Simulation summary

* Ta3ZrC2 (C2/m, no. 12): PET-MAD-S 1.6 (machine-learned potential) (remark: without LO-TO splitting) highest zone-center phonon 656 cm-1
* C24H16 (P2_1, no. 4), under 4 GPa pressure: rVV10 (remark: without LO-TO splitting) highest zone-center phonon 3179 cm-1
* Ga6Se5S (P3m1, no. 156), under 1.5 GPa pressure: r2SCAN+D3(BJ) (remark: without LO-TO splitting) highest zone-center phonon 337 cm-1
* AgCN (R3m): PET-MAD-S 1.6+D3(BJ) (machine-learned potential) (remark: doubtful: it relaxed to a cell whose proportions differ from the given one's by over 8%; without LO-TO splitting) highest zone-center phonon 2197 cm-1 [lab value: highest zone-centre phonon 2164 cm⁻¹ (powder, infrared spectroscopy)]
* Zn3Cd2S3Te2 (R3m, no. 160): PET-MAD-S 1.6 (machine-learned potential) (remark: without LO-TO splitting) highest zone-center phonon 325 cm-1
* Y3As2Bi (P-3m1), -0.8% biaxial strain in the (0001) plane: HSE06 (remark: without LO-TO splitting) highest zone-center phonon 209 cm-1
* Ti2Pt2NiCuAl2 (P-4m2), -3% uniaxial strain along [001], other dimensions held: r2SCAN (remark: without LO-TO splitting) highest zone-center phonon 367 cm-1
* D019 SnFe3, +1% [1-100] uniaxial strain, lateral dimensions fixed: PBEsol (remark: without LO-TO splitting) highest zone-center phonon 267 cm-1
* SrBiO5N (Cm, no. 8): r2SCAN (remark: without LO-TO splitting) highest zone-center phonon 1430 cm-1
* Zn2IrMg (I4/mmm, no. 139): PET-MAD-S 1.6 (machine-learned potential) (remark: without LO-TO splitting) highest zone-center phonon 304 cm-1
* Zn2As2O7 (C2/m, no. 12): r2SCAN (remark: has imaginary modes; without LO-TO splitting) highest zone-center phonon 984 cm-1
* Pt10ZnTiP2 (I4/mmm, no. 139): PET-MAD-S 1.6 (machine-learned potential) (remark: without LO-TO splitting) highest zone-center phonon 335 cm-1
* NbTiSr2O6 (Fm-3m, no. 225): PET-OMat-S (machine-learned potential) (remark: without LO-TO splitting) highest zone-center phonon 777 cm-1
* Zn2MgAsClI2 (Pm, no. 6): r2SCAN (remark: without LO-TO splitting) highest zone-center phonon 304 cm-1
* SnCd2SiAs4 (I-42m, no. 121): LDA (remark: without LO-TO splitting) highest zone-center phonon 390 cm-1
* NbCo3 (I4/mmm): PET-OMat-S (machine-learned potential) (remark: without LO-TO splitting) highest zone-center phonon 231 cm-1
* RuScCa2O6 (Fm-3m, no. 225): r2SCAN (remark: not the ground state; without LO-TO splitting) highest zone-center phonon 878 cm-1
* GaAuTi4C2 (P-6m2, no. 187): SevenNet-0 (machine-learned potential) (remark: without LO-TO splitting) highest zone-center phonon 530 cm-1
* SrCaNI (P-3m1), -1.5% biaxial strain in the (0001) plane, other dimensions held: PBEsol (remark: without LO-TO splitting) highest zone-center phonon 455 cm-1
* LuRb3Cl6 (R-3, no. 148): WC (remark: without LO-TO splitting) highest zone-center phonon 272 cm-1
* GaAlN2 (R-3m), at 3 GPa: PET-OMAD-S (machine-learned potential) (remark: without LO-TO splitting) highest zone-center phonon 769 cm-1
* Y2MnS4 (Fd-3m): r2SCAN (remark: without LO-TO splitting) highest zone-center phonon 330 cm-1
* PdLaSi (P-6m2, no. 187), ε_[1-100] = -2.4%, uniaxial: PET-MAD-S 1.6 (machine-learned potential) (remark: without LO-TO splitting) highest zone-center phonon 286 cm-1
* Mo2SrO4 (I4_1/amd, no. 141): r2SCAN (remark: without LO-TO splitting) highest zone-center phonon 591 cm-1